Computed values

Q: What does r²SCAN give for RbCu4P3 (space group R-3m)?
A: The atomic volume is 17.9 Å^3/atom.

Q: What does r2SCAN with HSE06 band edges give for interstitial hydrogen in ZrCoBi (space group F-43m) (at the defect's most favorable μ limit) (remark: further charges may be stable)?
A: The formation energy for EF in the middle of the band gap is 1.09 eV.

Task: estimate the r2SCAN shifted to the HSE06 gap+SOC result for GeSb4Se7 (space group P-3m1).
Answer: static index of refraction (electronic only) 5.19, ε_inf 27.0, n at 589 nm 5.56, Δn (long-wavelength limit) 0.433, birefringence at 589 nm 0.884 and direct-transition absorption onset at α = 1 × 10⁴ cm⁻¹ 0.60 eV

Q: What does r2SCAN+rVV10 give for TlPb2SbO4 (space group Pmn21)?
A: The magnetic moment per atom is 0.00 μB per atom.

Task: estimate the dielectric-dependent PBE0 result for GaN covered by Si0.6Ti0.4O2 (remark: a learned potential made the glass).
Answer: calculated insulator bandgap Eg 7.065 eV

Q: What does SevenNet-0 (machine-learned potential) give for scheelite-type BaMoO4 (uniaxial strain ε = +0.8% along [100])?
A: The atomic volume is 17.6 Å^3/atom.
In the lab, unstrained BaMoO4 (I41/a) shows a volume of 16.67 Å³/atom (298 K, diffraction).

Q: What does r²SCAN give for Au3ZnSb2 (space group I4/mmm)?
A: The calculated VBM–CBM gap is 0.00 eV.

Q: What does r²SCAN give for a (100)-oriented surface of LaPtAuAl2 (space group P4/nmm) (t_film = 6.6 Å)?
A: The E_surf is 1.28 J/m^2.

Q: What does LDA give for NbS2 (space group R3m) (remark: doubtful: it includes the strain energy of another functional's geometry)?
A: The E_f is -1.34 eV/atom.
As measured, NbS2 (phase not stated) has a formation enthalpy of -356 kJ/mol (298.15 K).

Task: estimate the r²SCAN result for SmCoGe2 (space group Cmcm).
Answer: elastic stiffness C11 177 GPa, elastic stiffness C12 77.2 GPa, elastic stiffness C13 60.0 GPa, elastic stiffness C22 199 GPa, elastic stiffness C23 93.2 GPa and elastic stiffness C33 192 GPa

Q: What does r2SCAN+rVV10 give for the Fm-3m Au(110)/Pnma GdScO3(001) interface (remark: this method failed a lab check: work of separation)?
A: The ideal work of separation is 1.21 J/m^2.

Task: estimate the HSE06 result for Co2SiO4 (space group Fd-3m).
Answer: ε_inf 3.79, index of refraction 1.95, linear birefringence 0.000, reflectance in the transparent region below the gap 0.103 and αe 7.79 Å³ per formula unit
When Co2SiO4 (beta (modified spinel), Imma) is measured, the refractive index is 1.91 (at 589 nm, least principal value).

Q: What does LDA give for AlB4N5 (space group I-4m2) (biaxially strained by -1.5% in the (100) plane, cell otherwise fixed)?
A: The directionally averaged hole effective mass (harmonic mean) is 0.976 m0.

Task: estimate the HSE06+SOC result for n-type conduction in hexagonal BiPO4 (space group P3121).
Answer: maximum PF/τ at 300 K 9.2 ×10¹⁰ W/(m K² s), maximum PF/τ at 600 K 14 ×10¹⁰ W/(m K² s) and maximum PF/τ at 900 K 17 ×10¹⁰ W/(m K² s)

Q: What does r²SCAN give for PbAl4O7 (space group C2/c)?
A: The phonon mean free path at 50% cumulative lattice thermal conductivity at 300 K (BTE, r2SCAN) is 9.2 nm, the isotopically pure average lattice thermal conductivity at 300 K (r2SCAN, BTE) is 5.02 W m⁻¹ K⁻¹ and the four-phonon contribution to the total scattering rate of heat-carrying phonons at 300 K (BTE, r2SCAN) is 10.6 %.

Task: estimate the r2SCAN+rVV10 result for KSb4F13 (space group I4/m).
Answer: E_f -2.56 eV/atom